We ran r2SCAN+rVV10 on Cs2NpBr4Cl2 (space group C2/m) and found that its magnitude of ms(Np) with SOC is 2.73 Bohr magnetons.
When a Hg vacancy in MgHgSn2P4 (space group I-4) is calculated with r2SCAN+rVV10 with HSE06 band edges (remark: further charges may be stable), the charge-state transition level (+2/+1) referenced to the VBM is 0.41 eV, the charge-state transition level (+2/+1) under the CBM is 0.93 eV, the charge-state transition level (+1/-2) referenced to the VBM is 0.59 eV and the charge-state transition level (+1/-2) under the CBM is 0.76 eV.
We ran DFT-r2SCAN on VNi6Pt5 (space group Immm) and found that its V 3d orbital occupancy per atom is 3.8, its band center ε_3d − EF of occupied V states is -2.49 eV, its Ni 3d orbital occupancy per atom is 8.8, its band center ε_3d − EF of occupied Ni states is -1.96 eV, its Pt 5d orbital occupancy per atom is 9.0 and its band center ε_5d − EF of occupied Pt states is -3.83 eV.
When Sb3Br2F16 (space group C2/c) is calculated with r2SCAN+rVV10, the Sb 5s orbital occupancy per atom is 0.6, the mean energy of the filled antimony 5s states measured from the valence band edge is -9.02 eV, the Sb 5p orbital occupancy per atom is 0.8, the mean energy of the filled antimony 5p states measured from the valence band edge is -5.66 eV, the Br 4p orbital occupancy per atom is 4.4 and the mean energy of the filled bromine 4p states measured from the valence band edge is -2.37 eV.
When TlCr2PaO8 (space group C2/m) is calculated with DFT-r2SCAN, the effective mass of electrons is 3.10 m_e.
We ran HSEsol on WS2 (space group P-6m2) (at 1.5 GPa) and found that its calculated bandgap energy is 1.80 eV. In experiments on WS2 (P-6m2), the optical gap is 2.0 eV (film, 1 layer, photoluminescence).
When Ba2Pt2Au (space group Immm) is calculated with DFT-r2SCAN, the unscreened Drude plasma frequency ħω_p is 3.33 eV, the smallest eigenvalue of the unscreened plasma frequency tensor is 1.99 eV, the ħω of the lowest plasmon is 9.39 eV, the total solar absorptance of an opaque surface is 54 %, the luminous transmittance T_lum for a 10 nm thin film is 41 % and the spectral extent of optical hyperbolicity is 0.00 eV.
When an O interstitial in inverse perovskite Sr3GeO (space group Pnma) (in the growth that favours it most) is calculated with r2SCAN+rVV10 with HSE06 band edges (remark: further charges may be stable), the formation energy with the Fermi level at midgap is 1.38 eV.